DFT results

## Zr2CoNi3Si4 (space group P-4m2, No. 115)
DFT (r2SCAN) results
calculated energy gap: 0.00 eV

## C4H4MnN8O2 (space group P2_1/c, No. 14)
r²SCAN+rVV10 results
atomic volume: 10.4 A^3/atom
measured: volume 10.94 Å³/atom (293 K, diffraction)